{"compound": "ZrTa₂B₂C", "space_group": "Cmmm", "method": "r2SCAN", "volume per atom [Å^3/atom]": 12}
{"compound": "GaAl₂As₃", "space_group": "I4̄m2", "method": "GFN1-xTB (tight binding)", "volume per atom [Å^3/atom]": 22}
{"compound": "Sr₄Sn₃VO₁₂", "space_group": "P2₁/c", "method": "r2SCAN+U", "volume per atom [Å^3/atom]": 13}
{"compound": "LuPdGa", "space_group": "P-62m", "method": "PBE", "volume per atom [Å^3/atom]": 19}
{"compound": "RbBiClF₆", "space_group": "Pm", "method": "r2SCAN", "volume per atom [Å^3/atom]": 25}
{"compound": "PtCu₃", "space_group": "Pm3̄m", "system": "external pressure of 6 GPa", "method": "MEAM (force field)", "volume per atom [Å^3/atom]": 12}
{"compound": "KCu4AsS4", "space_group": "P21", "experiment": "volume 19.65 Å³/atom (293 K, diffraction)", "method": "r2SCAN", "volume per atom [Å^3/atom]": 19}
{"compound": "ordered K₀.₅Na₀.₅H", "space_group": "P4/mmm", "method": "r2SCAN", "volume per atom [Å^3/atom]": 18}
{"compound": "TiWC", "space_group": "P3m1", "method": "PET-OMat-S (machine-learned potential)", "volume per atom [Å^3/atom]": 13}
{"compound": "RbGeCl3", "space_group": "Pna21", "experiment": "RbGeCl3 (P21/m): volume 30.86 Å³/atom (diffraction)", "method": "r2SCAN", "volume per atom [Å^3/atom]": 32}
{"compound": "TlIO₃ (thallous iodate)", "space_group": "R3m", "method": "r2SCAN+rVV10", "volume per atom [Å^3/atom]": 18}
{"compound": "HfSiC₂", "space_group": "P3m1", "method": "MACE-MPA-0 (machine-learned potential)", "remark": "doubtful: it relaxed to a cell whose proportions differ from the given one's by over 8%", "volume per atom [Å^3/atom]": 13}
{"compound": "Ruddlesden-Popper Ba₂ZrO₄", "experiment": "volume 17.16 Å³/atom (diffraction)", "method": "r2SCAN", "volume per atom [Å^3/atom]": 17}
{"compound": "Ta₂O₂N", "space_group": "P3̄m1", "method": "r2SCAN+rVV10", "volume per atom [Å^3/atom]": 11}
{"compound": "cristobalite-type BAsO4", "space_group": "I-4", "system": "+1.5% biaxial strain in the (001) plane", "experiment": "unstrained BAsO4 (I-4): volume 11.26 Å³/atom (diffraction)", "method": "PBE+D3(BJ)", "volume per atom [Å^3/atom]": 12}
{"compound": "NaLuHg₂O₄", "space_group": "Pmma", "method": "r2SCAN", "volume per atom [Å^3/atom]": 16}
{"compound": "CsRhS₂", "space_group": "R3̄m", "method": "r2SCAN", "volume per atom [Å^3/atom]": 22}
{"compound": "TiTa₄As₃P₂", "space_group": "P6₃/mmc", "system": "spin polarisation off", "method": "r2SCAN", "volume per atom [Å^3/atom]": 17}
{"compound": "PbGe5Te6", "space_group": "P3m1", "method": "r2SCAN+rVV10", "volume per atom [Å^3/atom]": 29}
{"compound": "ordered MgSe₀.₂₅Te₀.₇₅", "space_group": "Cm", "method": "PBE", "volume per atom [Å^3/atom]": 32}
{"compound": "MgAlB", "space_group": "F4̄3m", "method": "r2SCAN", "volume per atom [Å^3/atom]": 14}
{"compound": "BeZrSi", "space_group": "P6₃/mmc", "method": "PBEsol", "volume per atom [Å^3/atom]": 14}
{"compound": "POF3", "space_group": "R-3m", "method": "r2SCAN+D4", "volume per atom [Å^3/atom]": 15}
{"compound": "NiPd₃Zn", "space_group": "I4mm", "method": "r2SCAN", "volume per atom [Å^3/atom]": 14}